With EAM (force field), we obtain for TiMoCo₁₀ in #148 a lowest optical phonon at the zone centre (negative if imaginary) of 76.57 cm⁻¹.
With vdW-DF2, we obtain for AuF₂ (gold difluoride) in #64 (ε_[001] = +2%, uniaxial) (remark: doubtful: the differences between the cells may be largely numerical noise or rounding) a lowest optical phonon at the zone centre (negative if imaginary) of 49.34 cm⁻¹.
With DFT-LDA, we obtain for KNbO₃ (potassium niobium oxide) in #99 (ε_[001] = -4.5%, uniaxial) a lowest optical phonon at the zone centre (negative if imaginary) of -235.0 cm⁻¹.
Calculations on FeCuP in P4/nmm with SevenNet-l3i5 (machine-learned potential) yield a lowest optical phonon at the zone centre (negative if imaginary) of 53.54 cm⁻¹.
With GGA-PBEsol, we obtain for Mg₂SbAs₃ in #36 a lowest optical phonon at the zone centre (negative if imaginary) of 32.82 cm⁻¹.
With CHGNet 0.3.0 (machine-learned potential), we obtain for WIrO₄ in #65 (remark: doubtful: it relaxed to a cell whose proportions differ from the given one's by over 8%) a lowest optical phonon at the zone centre (negative if imaginary) of -97.36 cm⁻¹.
Calculations on VB₂ (vanadium diboride) in #166 with MACE-MPA-0 (machine-learned potential) yield a lowest optical phonon at the zone centre (negative if imaginary) of 242.3 cm⁻¹.
Calculations on AgIr₇ in #123 with optPBE-vdW yield a lowest optical phonon at the zone centre (negative if imaginary) of 47.96 cm⁻¹.
With PET-MAD-S 1.6 (machine-learned potential), we obtain for CsC₂N₂Br in #166 a lowest optical phonon at the zone centre (negative if imaginary) of -89.18 cm⁻¹.
With r²SCAN, we obtain for Li₂BaCaSb₂ in #164 a lowest optical phonon at the zone centre (negative if imaginary) of 71.16 cm⁻¹.
With PET-OMAD-S (machine-learned potential), we obtain for SrHg₂Ge₂ in #139 a lowest optical phonon at the zone centre (negative if imaginary) of -31.22 cm⁻¹.
Calculations on Au₅Cd in #189 with PET-MAD-S 1.6 (machine-learned potential) yield a lowest optical phonon at the zone centre (negative if imaginary) of 45.70 cm⁻¹.
With r²SCAN, we obtain for HfV₂Al₄ in #139 a lowest optical phonon at the zone centre (negative if imaginary) of 106.9 cm⁻¹.
With PBEsol+D3(BJ), we obtain for hexagonal lanthanum(III) oxide (ε_[112̄0] = +3%, uniaxial) a lowest optical phonon at the zone centre (negative if imaginary) of 108.5 cm⁻¹, a mean electronic relative permittivity of 4.925 and a long-wavelength refractive index (mean over directions) of 2.219. Measurements on unstrained La2O3 (P-3m1) find an electronic permittivity of 4 (from refractive index squared) and a refractive index of 2.03 (at 589 nm).
With GGA-PBEsol, we obtain for YTi₂N₃ in #139 a lowest optical phonon at the zone centre (negative if imaginary) of 192.9 cm⁻¹.
Calculations on Z-phase TaCrN (+1.5% biaxial strain in (001), no Poisson relaxation) with MACE-MPA-0 (machine-learned potential) yield a lowest optical phonon at the zone centre (negative if imaginary) of 68.78 cm⁻¹.
With PET-OMat-S (machine-learned potential), we obtain for CuNiO₂ in #12 (+1% (001) biaxial strain) a lowest optical phonon at the zone centre (negative if imaginary) of 148.3 cm⁻¹.
With GGA-PBEsol, we obtain for La4Cu3Zn in P4/mmm (at 8 GPa) a lowest optical phonon at the zone centre (negative if imaginary) of 45.83 cm⁻¹.
With r2SCAN+D3(BJ), we obtain for Ag₃ScIn₂Te₆ in #5 a lowest optical phonon at the zone centre (negative if imaginary) of 26.63 cm⁻¹.
With vdW-DF2, we obtain for Ca₂In₂S₅ in #164 (+1.6% biaxial strain in (0001), no Poisson relaxation) a lowest optical phonon at the zone centre (negative if imaginary) of 32.46 cm⁻¹.
Calculations on alpha-PbO2-type germanium oxide (-1.5% (001) biaxial strain) with GGA-PBEsol yield a lowest optical phonon at the zone centre (negative if imaginary) of 195.0 cm⁻¹, a mean electronic relative permittivity of 4.502 and a long-wavelength refractive index (mean over directions) of 2.122. Measurements on unstrained GeO2 (P42/mnm) find an electronic permittivity of 4.1 (in the basal plane). Measurements on unstrained GeO2 (quartz, P3121) find a refractive index of 1.735.
Calculations on NbPt₂ in #71 (-1.6% (001) biaxial strain) with SOGGA11 yield a lowest optical phonon at the zone centre (negative if imaginary) of 108.6 cm⁻¹.
With PET-OMAD-S+D3(BJ) (machine-learned potential), we obtain for NaLiGa₂Se₄ in #82 a lowest optical phonon at the zone centre (negative if imaginary) of 47.45 cm⁻¹.
Calculations on In₄Bi in #164 (ε_[11̄00] = +0.8%, uniaxial) with r²SCAN yield a lowest optical phonon at the zone centre (negative if imaginary) of 15.19 cm⁻¹.
With HSE, we obtain for cubic perovskite calcium tin oxide in #221 a lowest optical phonon at the zone centre (negative if imaginary) of -129.5 cm⁻¹.
With PET-MAD-S 1.6+D3(BJ) (machine-learned potential), we obtain for Cd₃ZnSTe₃ in #156 a lowest optical phonon at the zone centre (negative if imaginary) of 25.45 cm⁻¹, a mean lattice thermal conductivity at 300 K of 3.522 W/(m K), a lattice thermal conductivity across the c axis at 300 K of 3.925 W/(m K), a lattice thermal conductivity along the c axis at 300 K of 2.717 W/(m K) and a mean lattice thermal conductivity at 300 K with a single isotope of each element of 3.581 W/(m K).
With HSE06+D3, we obtain for Hf₂TiS₆ in #164 (+2% biaxial strain in (0001), no Poisson relaxation) a lowest optical phonon at the zone centre (negative if imaginary) of 14.02 cm⁻¹.
With r²SCAN, we obtain for BeCd₃Te₃S in #8 a lowest optical phonon at the zone centre (negative if imaginary) of 45.66 cm⁻¹, a mean electronic relative permittivity of 7.111 and a long-wavelength refractive index (mean over directions) of 2.667.
With HISS, we obtain for beta-zirconium monosilicide in #63 (ε_[010] = +1.2%, uniaxial) a lowest optical phonon at the zone centre (negative if imaginary) of 167.2 cm⁻¹.
Calculations on InGa5Bi6 in P3m1 with GGA-PBEsol yield a lowest optical phonon at the zone centre (negative if imaginary) of 17.68 cm⁻¹.
With HISS, we obtain for K₂Li₂SeTe in #99 (ε_[110] = +2.4%, uniaxial) a lowest optical phonon at the zone centre (negative if imaginary) of 79.18 cm⁻¹.
Calculations on NaAlSnO4 in I-4 with MACE-MPA-0 (machine-learned potential) yield a lowest optical phonon at the zone centre (negative if imaginary) of 122.4 cm⁻¹.